Q: What does r2SCAN meta-GGA give for Y2ZnO4 (C2/m) (at T = 300 K)?
A: The κL is 2.1 W/m·K, the κ_lat without phonon-isotope scattering is 2.1 W/m·K, the lattice thermal conductivity including grain-boundary scattering (100 nm grains) is 1.7 W/m·K, the phonon thermal diffusivity Dph is 0.89 mm²/s, the heat capacity at constant volume (Cv) is 2.38 MJ/(m³ K) and the heat-capacity-weighted anharmonic linewidth-to-frequency ratio in percent is 7.5.

Task: estimate the r2SCAN meta-GGA result for Ba4RhSn (C2/c).
Answer: bare plasma frequency ωpl 1.46 eV, root mean square (RMS) electron velocity on the Fermi surface 3.07 ×10⁵ m/s, figure of merit ρ0λ 77.4 ×10⁻¹⁶ Ω m², plasma frequency along the direction where it is lowest 1.18 eV, largest principal plasma frequency 1.88 eV and ρλ product along the best axis 53.3 ×10⁻¹⁶ Ω m²

Q: What does r2SCAN + SOC give for mobile electrons in AuTeI (P21/c) (remark: The undoped crystal's own electrons and holes change the coefficient by 10 μV/K or more up to 10¹⁹ per cm³ at 900 K, and the second set's often at heavier doping and lower temperature too. Those values hang on the gap, and on giving electrons and holes the same relaxation time. r2SCAN usually makes a gap too narrow. HSE06 gives these bands a gap of 1.15 eV)?
A: The maximum power factor divided by relaxation time at 300 K is 20 ×10¹⁰ W/(m K² s), the maximum power factor divided by relaxation time at 600 K is 29 ×10¹⁰ W/(m K² s) and the maximum power factor divided by relaxation time at 900 K is 32 ×10¹⁰ W/(m K² s).

Task: estimate the r2SCAN meta-GGA result for the (001) MnRu6Si5 surface (Cmmm) (top layer half a layer of Si, then 3 Ru).
Answer: vacuum work function 4.82 eV

Task: estimate the r2SCAN+rVV10 result for KAs4O6I (P6/mmm).
Answer: vib. free energy (50 K) 57 meV/atom, vib. free energy (100 K) 53 meV/atom, vib. free energy (200 K) 38 meV/atom, vib. free energy (298 K) 14 meV/atom, vib. free energy (600 K) -96 meV/atom and vib. free energy (1000 K) -298 meV/atom

Q: What does r2SCAN+rVV10 give for AgAuTeSe3 (P21/m)?
A: The Pugh's ratio B/G is 2.05, the longitudinal speed of sound is 2.76 km s⁻¹, the shear-wave speed cs is 1.50 km s⁻¹, the mean acoustic wave velocity is 1.67 km s⁻¹, the Debye temperature TD is 170 K and the minimum lattice thermal conductivity is 0.37 W/m·K.

Q: What does HSE06 hybrid DFT give for ZnAl2Se4 (P-42m) (+1.5% uniaxial strain along [110])?
A: The theoretical energy gap is 2.95 eV.
In the lab, unstrained ZnAl2Se4 (I-4) shows a band gap of 3.52 eV (13 K, optical energy gap).

Q: What does r2SCAN meta-GGA give for CeNp3O8 (Cmmm)?
A: The electron effective mass m* is 13.00 m0.

Task: estimate the r2SCAN+U result for BaU4O10 (I4/mmm).
Answer: dNN(U–O) 2.21 Å and dNN(Ba–O) 2.68 Å

Q: What does r2SCAN meta-GGA give for PtAuZn (P2/m)?
A: The bare plasma frequency ωpl is 6.55 eV, the root mean square (RMS) electron velocity on the Fermi surface is 10.6 ×10⁵ m/s, the figure of merit ρ0λ is 12.6 ×10⁻¹⁶ Ω m², the plasma frequency along the direction where it is lowest is 5.60 eV, the largest principal plasma frequency is 7.42 eV and the ρλ product along the best axis is 10.3 ×10⁻¹⁶ Ω m².

Task: estimate the r2SCAN meta-GGA result for Sc2Ag2Al (Cmmm).
Answer: Re εr at 633 nm wavelength -6.4 and ε2 at 633 nm 15

Q: What does r2SCAN meta-GGA give for Cr3PtN (P-4m2)?
A: The mean atoms-in-molecules (AIM) charge on Cr is 1.10 e, the mean atoms-in-molecules (AIM) charge on Pt is -1.60 e and the mean atoms-in-molecules (AIM) charge on N is -1.70 e.